## Pb2ZrTiO6 [Pmm2], +0.75% biaxial strain in the (001) plane
DFT-PBEsol results
lattice parameter a: 4.042 Å
b-axis length: 8.000 Å
lattice parameter c: 4.219 Å
density ρ: 7.906 g/cm³
mean nearest-neighbour distance: 2.040 Å
shortest Zr–X distance (X in the first shell): 1.972 Å

## In3Al2Sb3As2 [R3m], at a pressure of 1.5 GPa
DFT-r2SCAN results
lattice parameter a: 4.353 Å
lattice parameter c: 53.58 Å
density ρ: 5.175 g/cm³
mean nearest-neighbour distance: 2.617 Å
avg. NN distance at the Sb site (4 neighbors): 2.721 Å

## Ta3AlC2 [P63/mmc], +1.5% uniaxial strain along [1-100]
DFT-r2SCAN results
lattice parameter a: 3.120 Å
lattice parameter c: 19.12 Å
density ρ: 12.35 g/cm³
mean nearest-neighbour distance: 2.302 Å
shortest C–X distance (X in the first shell): 2.187 Å
longest C bond length in the first coordination shell: 2.226 Å
experiment: unstrained Ta3AlC2 (P63/mmc): a = 3.09, c = 19.135 Å (293 K, diffraction), density = 12.2 g/cm³ (theoretical density from lattice parameters)

## MgTaIr2 [Pmmm]
DFT-PBEsol results
lattice parameter a: 2.948 Å
b-axis length: 3.468 Å
lattice parameter c: 5.996 Å
density ρ: 15.98 g/cm³
mean nearest-neighbour distance: 2.721 Å